Calculated properties

| compound | symmetry | system | theory | remark | result | expt. |
|---|---|---|---|---|---|---|
| Ga3O3(PO4) | R3m, #160 | Si replacing Ga, under the most favorable growth conditions for the defect | r2SCAN with HSE06 band edges | - | formation energy with the Fermi level at midgap 0.10 eV | - |
| KB3H8 | Cmcm, #63 | - | r2SCAN shifted to the HSE06 gap | - | refractive index extrapolated to infinite wavelength 1.61; high-frequency dielectric constant 2.60; optical constant n at 589 nm 1.63; long-wavelength birefringence 0.088; birefringence at a wavelength of 589 nm 0.095; Abbe number Vd 48 | - |
| copper vanadium oxide (Cu2V2O7) | C2/m, #12 | - | r2SCAN+U | - | critical temperature for antiferromagnetic order 16 K; TMF 28 K; Curie–Weiss θ -18 K; spin-wave bandwidth 15 meV; maximum spin wave speed c_max 9.2 km s⁻¹ | Cu2V2O7 (Fdd2): Néel temperature = 35 K (from the magnetisation, on a polycrystal) |
| potassium lanthanum erbium sulfide (K3LaEr2S6) | C2/m, #12 | - | r2SCAN+rVV10 | 4f levels left out | calculated bandgap 2.77 eV | - |
| Pb6Sb2O13 | Imm2 | - | DFT-r2SCAN | - | antimony 5p occupation number per atom 1.1; Sb 5p-band center vs. VBM (occupied states) -4.53 eV; oxygen 2p occupation number per atom 5.0; O 2p-band center vs. VBM (occupied states) -2.31 eV | - |
| lanthanum cobalt oxide (La3Co2O9) | Cc, #9 | - | r2SCAN+U | - | effective electron mass at 3° to the c direction 43 m_e | - |
| KNaGeO3 | Pna2_1, #33 | - | DFT-HSE06 | - | high-frequency dielectric constant 2.61; optical index n 1.61; refractive index anisotropy (Δn) 0.012; below-gap reflectance 0.055; electronic contribution to the polarizability 7.28 Å³ per formula unit | - |
| niobium tungsten aluminum nitride (NbW2AlN4) | P3m1, #156 | (11-20) face, film thickness 6.0 Å | DFT-r2SCAN | - | E_surf 1.42 J m-2 | - |